First-principles data

monoclinic K₂CeUS₄ (No. 10) was studied in DFT-HSE06, where its theoretical band gap equals 0.71 eV.
Within r2SCAN+rVV10, monoclinic TiRu₂P₃ (No. 14) (NM calculation) is found to have a theoretical band gap of 0.05 eV.
triclinic C₉H₉N₃O₆RbS₂V (No. 2) was studied in DFT-HSE06, where its theoretical band gap equals 2.71 eV.
orthorhombic yttrium orthoaluminate (No. 62) was studied in DFT-HSE06, where its theoretical band gap equals 7.36 eV.
Within DFT-HSE06, trigonal La₆Ge₃Se₁₄ (No. 143) is found to have a theoretical band gap of 1.78 eV.
tetragonal RuPt₈ (No. 139) was studied in HISS, where its theoretical band gap equals 0.00 eV.
Within DFT-HSE06, tetragonal magnesium germanium arsenide (No. 115) is found to have a theoretical band gap of 0.26 eV.
orthorhombic Cu₃NbTe₂Se₂ (No. 35) was studied in DFT-HSE06, where its theoretical band gap equals 1.60 eV.
Within DFT-r2SCAN, rhombohedral La₈CoRh₃ (No. 166) is found to have a theoretical band gap of 0.00 eV.
monoclinic YAuF₆ (No. 15) was studied in DFT-r2SCAN, where its theoretical band gap equals 2.96 eV.
Within DFT-HSE06, rhombohedral Cs₂NpIr₃O₁₂ (No. 166) is found to have a theoretical band gap of 0.00 eV.
As measured, TeO3 (VF3-type rhombohedral (phase I, beta-TeO3), R-3c) has a band gap of 3.25 eV (powder). Within rev-vdW-DF2, orthorhombic tellurium trioxide (No. 40) is found to have a theoretical band gap of 0.56 eV.